PBEsol+DMFT predicts that Co$_5$Ag$_3$ [Cmmm] has a Sommerfeld coefficient γ of 284.32 mJ/(mol K²). PBEsol+DMFT predicts that La2AgNi3As4 [P-4m2] has a Sommerfeld coefficient γ of 9.85 mJ/(mol K²). PBEsol+DMFT predicts that a (10$\bar{1}$0) slab of NiCu [P6$_3$/mmc] (4.3 Å thick layer) has a Sommerfeld coefficient γ of 18.690 mJ/(mol K²). PBEsol+DMFT predicts that C15 TiCo2 [Fd-3m] has a Sommerfeld coefficient γ of 15.069 mJ/(mol K²). PBEsol+DMFT gives L12 PtNi$_3$ (uniaxial [110] strain of +3%, laterally clamped) a Sommerfeld coefficient γ of 42.96 mJ/(mol K²). PBEsol+DMFT gives full-Heusler ScNi$_2$Sn a Sommerfeld coefficient γ of 7.020 mJ/(mol K²). As measured, PdTe2 (P-3m1) has a Sommerfeld coefficient of 6 mJ/(mol K²) (from 0.4 to 3 K, from the normal state's heat capacity, on a single crystal). PBEsol+DMFT predicts that PdTe2 [P-3m1] has a Sommerfeld coefficient γ of 3.522 mJ/(mol K²). PBEsol+DMFT gives HfNi$_5$As [P4/mmm] (with the lattice vectors of TiNi$_5$As) a Sommerfeld coefficient γ of 9.996 mJ/(mol K²). PBEsol+DMFT predicts that TiTaNbIr [F-43m] (-1% biaxial strain in the (001) plane) has a Sommerfeld coefficient γ of 7.972 mJ/(mol K²). Measurements on NbSe2 (P63/mmc) find a Sommerfeld coefficient of 20.49 mJ/(mol K²). PBEsol+DMFT gives 1T-NbSe$_2$ a Sommerfeld coefficient γ of 4.695 mJ/(mol K²). PBEsol+DMFT predicts that Nb$_5$Si$_3$ [I4/mcm] (at 12 GPa) has a Sommerfeld coefficient γ of 7.504 mJ/(mol K²). PBEsol+DMFT predicts that SnVMoS$_6$ [P3m1] (at 4 GPa) has a Sommerfeld coefficient γ of 22.725 mJ/(mol K²). PBEsol+DMFT predicts that Ti$_2$SnN [P6$_3$/mmc] has a Sommerfeld coefficient γ of 9.396 mJ/(mol K²). PBEsol+DMFT predicts that Ta$_2$RhAuCo$_2$Cd$_2$ [P$\bar{4}$m2] (under biaxial strain of +2% in the (110) plane) has a Sommerfeld coefficient γ of 31.232 mJ/(mol K²). PBEsol+DMFT gives Rh$_3$Sn [P6$_3$/mmc] (with the lattice vectors of Ni$_3$Sn) a Sommerfeld coefficient γ of 8.628 mJ/(mol K²). PBEsol+DMFT predicts that VMo$_2$PtS$_8$ [P2/m] has a Sommerfeld coefficient γ of 36.65 mJ/(mol K²). PBEsol+DMFT predicts that 1T-VSe$_2$ [P$\bar{3}$m1] (at 1.5 GPa) has a Sommerfeld coefficient γ of 11.259 mJ/(mol K²). PBEsol+DMFT gives PdNiIn$_4$ [P4/mmm] (with the lattice vectors of PdAuIn$_4$) a Sommerfeld coefficient γ of 7.764 mJ/(mol K²). PBEsol+DMFT predicts that ordered CoZnSn$_{0.5}$Si$_{0.5}$ [Amm2] has a Sommerfeld coefficient γ of 5.724 mJ/(mol K²). PBEsol+DMFT gives Co$_4$CuGa$_5$ [P4/mmm] a Sommerfeld coefficient γ of 22.90 mJ/(mol K²). PBEsol+DMFT gives NiMgS$_2$ [P$\bar{4}$m2] a Sommerfeld coefficient γ of 6.260 mJ/(mol K²). PBEsol+DMFT predicts that Ru$_2$Al$_3$ [I4/mmm] has a Sommerfeld coefficient γ of 3.010 mJ/(mol K²). PBEsol+DMFT gives Ti3Si4 [I4/mmm] a Sommerfeld coefficient γ of 19.607 mJ/(mol K²). PBEsol+DMFT gives SrCo$_2$Ga [Pmmn] a Sommerfeld coefficient γ of 66.40 mJ/(mol K²).